According to r2SCAN+U+rVV10, RbBiCo₂Cl₈ [R3̄, rhombohedral] has a quadrupole coupling size (Bi) of 13.3 MHz, a highest NQR line (Bi) of 2.22 MHz, a field gradient Vzz (Co) of 1.16 ×10²¹ V/m², a field gradient's asymmetry (Co) of 0.00, a quadrupole coupling size (Co) of 11.8 MHz and a highest NQR line (Co) of 2.53 MHz. According to vdW-DF-C09, NbAu₄(110) surface [I4/m, tetragonal] (4.5 Å film) has a density of states within about 0.2 eV of the Fermi level of 0.928 states/eV per atom. According to r2SCAN meta-GGA, Ir₃Ge₇ [Im3̄m, cubic] has a density of 10.92 g/cm³, an energy above competing phases of 8 meV/atom, a cohesive energy of 5.07 eV/atom and a states at Fermi level of 0.07 per eV per atom. According to r2SCAN meta-GGA, Ba₂Pd₃AuGe₄ [P4̄m2, tetragonal] has an interband ε2 (0.5 eV) of 65, an interband ε2 (0.75 eV) of 48, an interband ε2 (1 eV) of 32, an interband ε2 (1.25 eV) of 21, an interband ε2 (1.5 eV) of 22 and an interband ε2 (2 eV) of 11. At the r2SCAN with HSE06 band edges level, O vacancy in Bi3ScO6 [R-3] (site 18f at 0.05 0.2 0.39) (remark: further charges may be stable) shows an emission width at 300 K (hole capture at charge 0) of 0.49 eV. At the r2SCAN+U level, Cs₂Ni₃F₈ [C2/m, monoclinic] shows a volume of 17.1 Å³ per atom. At the r2SCAN+rVV10 level, SrSe3 [Aea2] shows a field gradient Vzz (Sr) of -3.90 ×10²¹ V/m², a field gradient's asymmetry (Sr) of 0.58, a quadrupole coupling size (Sr) of 28.8 MHz and a highest NQR line (Sr) of 4.66 MHz. According to PBEsol+U, Rb₂VCl₃F [Immm, orthorhombic] (+0.8% uniaxial strain along [001]) (remark: not the ground state) has a largest spin moment on one atom of 2.705 μB. According to r2SCAN with HSE06 band edges, ScSe on Ge(001) (remark: this method failed its lab check) has an electron barrier of 0.73 eV and a hole barrier of -0.08 eV. At the r2SCAN meta-GGA level, NaCaVO₄ [Cmcm, orthorhombic] shows a static dielectric constant of 12.9. Measurements on it find a static permittivity of 9.9 (polycrystal, 94.6% dense, Hakki-Coleman resonator). According to r2SCAN+rVV10, the Ti₅Si₄(001)/ThOTe(001) interface (remark: this method failed a lab check: work of separation) has a work of separation of 0.89 J/m². At the r2SCAN+DMFT at 600 K with a fixed double counting level, MnCo₄Ga₅ [P4/mmm, tetragonal] shows a resistivity's change with a tenth of the assumed scattering rate of 29 % and a paramagnet's electronic thermal conductivity at 600 K by DMFT of 13.7 W/(m K). According to HSE06 hybrid DFT, an interstitial C atom in melt-quenched amorphous AlO (atomic ratio Al:O = 40:60) (mean over sites) (remark: this method missed its lab check; a learned potential made the glass; only 3 of 6 sites gave a value) has a vertical level above valence band (charge +1 to 0) of 5.24 eV and a vertical level below conduction band (charge +1 to 0) of 0.17 eV. According to r2SCAN meta-GGA, La₂MgAu₄Sn [P3̄m1, trigonal] has an interband ε2 (3 eV) of 9.4 and an interband ε2 (5 eV) of 7.3. At the r2SCAN meta-GGA level, Fe₂CoSnC [Cmmm, orthorhombic] shows a states at Fermi level with spin-orbit coupling of 0.42 per eV per atom. At the r2SCAN shifted to the HSE06 gap level, KPuF₆ [P3̄1c, trigonal] shows a refractive index at 589 nm (across c) of 1.47 and a refractive index at 589 nm (along c) of 1.49. According to DFT (PBEsol), Pt₂Si [I4/mmm, tetragonal] (+2.4% biaxial strain in the (100) plane) has a density of states within about 0.2 eV of the Fermi level of 0.248 states/eV per atom, a mean Fermi velocity of 10.89 10⁵ m/s, an energy relative to the unstrained cell of 11.47 meV/atom and a mean in-plane stress, positive in tension of 4.555 GPa. At the r2SCAN+rVV10 level, AcSI [R3̄m, rhombohedral] (at 300 K) shows a frequency below which heat is carried (50%) of 37 cm-1 and a frequency below which heat is carried (90%) of 80 cm-1. According to HSE06 hybrid DFT, NaTl₂HoI₆ [R3, rhombohedral] (remark: 4f levels left out) has a calculated least direct gap of 4.11 eV, a calculated band gap with spin-orbit coupling of 3.64 eV and a calculated least direct gap with spin-orbit coupling of 3.72 eV. At the r2SCAN meta-GGA level, Ag₂CuSnS₄ [I4̄, tetragonal] shows a colour CIELAB (L*) of 53, a colour CIELAB (a*) of -4, a colour CIELAB (b*) of 4 and a colour CIELAB (C*) of 5. According to r2SCAN+D3(BJ), TiSnTaS₆ [P3m1, trigonal] (remark: without LO-TO splitting) has a highest zone-center phonon of 393 cm⁻¹. According to r2SCAN+rVV10, AgSbO(SeO₃)₂ [Cmcm, orthorhombic] has a hole mass (along a) of 4.0 m_e, a hole mass (along b) of 5.1 m_e and a hole mass (along c) of 5.9 m_e. At the r2SCAN meta-GGA level, La₂Ni₉Ga [Cmmm, orthorhombic] shows an electrons per atom (filled shells, Ga 4s) of 1.3, a band centre from the Fermi level (filled shells, Ga 4s) of -7.33 eV, an electrons per atom (filled shells, Ga 4p) of 2.5 and a band centre from the Fermi level (filled shells, Ga 4p) of -3.43 eV. According to r2SCAN meta-GGA, ScVRu₂ [P4/mmm, tetragonal] has a permittivity at 633 nm (ε1) of 9.8 and a permittivity at 633 nm (ε2) of 49. According to r2SCAN meta-GGA, Sc₆Si₂PSe₃ [C2/m, monoclinic] has an elastic constant (C44) of 76.4 GPa, an elastic constant (C55) of 52.1 GPa, an elastic constant (C66) of 47.5 GPa, an elastic constant (C15) of 12.4 GPa, an elastic constant (C25) of -6.3 GPa and an elastic constant (C35) of -7.1 GPa. At the r2SCAN with HSE06 band edges level, a substitutional C impurity at the O site in LiTa₃O₈ [C2/c, monoclinic] (site 8f at 0.12 0.2 0.6, in the growth that favours it most) (remark: further charges may be stable) shows a formation energy with Fermi level at valence band top (charge +4) of -7.32 eV, a formation energy with Fermi level at valence band top (charge +3) of -4.04 eV, a formation energy with Fermi level at valence band top (charge +2) of -1.65 eV, a formation energy with Fermi level at valence band top (charge +1) of 1.61 eV, a formation energy with Fermi level at valence band top (charge 0) of 4.93 eV and a formation energy with Fermi level at valence band top (charge -1) of 7.91 eV. According to r2SCAN meta-GGA, HfTi2Pt [Ama2] has a calculated band gap of 0.00 eV. At the r2SCAN meta-GGA level, MgCoGe [Pnma, orthorhombic] shows a volume of 14.8 Å³ per atom. According to r2SCAN meta-GGA, ScMg₂Zr₄ [Cmmm, orthorhombic] has a mean Bader basin volume (Sc) of 15.9 Å³, a mean Bader basin volume (Mg) of 19.8 Å³ and a mean Bader basin volume (Zr) of 27.8 Å³. At the r2SCAN+D4 level, GaSeBr [P3m1, trigonal] shows a density of 4.60 g/cm³ and an energy above competing phases of 14 meV/atom. In experiments on GaSeBr (phase not stated), the density is 3.96 g/cm³. According to r2SCAN meta-GGA, UNi₂ [P6₃/mmc, hexagonal] has a volume of 14.3 Å³ per atom. In the lab, it shows a volume of 14.69 Å³/atom (diffraction). At the r2SCAN+rVV10 level, Ni3GeTe4 [I-42m] shows a density of states within about 0.2 eV of the Fermi level of 0.664 states/eV per atom.